SbY₅Zn₂ (I4/mcm) by r2SCAN -> net magnetic moment 0.0 μB per atom
ordered HfGa₀.₅Al₀.₅ (I4₁md) by r2SCAN -> net magnetic moment 0.0 μB per atom
GdInIr (P-62m) by r2SCAN -> net magnetic moment 0.0 μB per atom
IrLa₆Te₅ (C2/m) by r2SCAN+rVV10 -> net magnetic moment 0.1 μB per atom
Ba₇O₂Tl₃ (Cmmm) by r2SCAN+rVV10 -> net magnetic moment 0.0 μB per atom
CoIrMnSi (F-43m) by r2SCAN -> net magnetic moment 1.2 μB per atom
CoCu₂In₂PdZr₂ (P-4m2) by r2SCAN -> net magnetic moment 0.0 μB per atom
Ca2ZnRhO6 (C2/m) by r2SCAN -> net magnetic moment 0.0 μB per atom
double perovskite Ba₂CoO₆W by RPBE (remark: in its own antiferromagnetic order) -> net magnetic moment 0.0 μB per atom [experimental value: saturation moment per atom 0.21 μB (in a saturating field, 1.6 K, pulsed-field magnetization)]
Cr₃In₂O₈ (C2/m) by r2SCAN -> net magnetic moment 0.0 μB per atom
CaO₈Ti₄ (C2/m) by r2SCAN+U -> net magnetic moment 0.2 μB per atom
CoFeRh (I4mm) by r2SCAN -> net magnetic moment 2.0 μB per atom
lead chloride iodide (PbICl) (P4/nmm) by r2SCAN+rVV10 -> net magnetic moment 0.0 μB per atom
Ti2Fe3Sb (P-3m1) by r2SCAN -> net magnetic moment 0.7 μB per atom
Ba2Ca2Sb2F (I4/mmm) by r2SCAN+rVV10 -> net magnetic moment 0.1 μB per atom
Nb₆RhSn (Pm-3) by r2SCAN -> net magnetic moment 0.0 μB per atom
Mn2Ag5Ga (Pbam) by MS0 (remark: not the ground state) -> net magnetic moment 1.1 μB per atom
Heusler GaMnRu₂ by rVV10 (remark: in its own antiferromagnetic order) -> net magnetic moment 0.0 μB per atom
AuSSb (Pnma) by r2SCAN+rVV10 -> net magnetic moment 0.0 μB per atom
β-VO(SO4) (Pnma) by r2SCAN+U -> net magnetic moment 0.0 μB per atom
Sb₄Sc₈Te₃ (C2/m) by r2SCAN -> net magnetic moment 0.0 μB per atom
FeRbTe₂ (C2/c) by HSE06 -> net magnetic moment 0.0 μB per atom
In4CrCl6 (P4/mnc) by r2SCAN+U+rVV10 -> net magnetic moment 0.0 μB per atom
indium(III) selenide (In₂Se₃) (C2) by r2SCAN+rVV10 -> net magnetic moment 0.0 μB per atom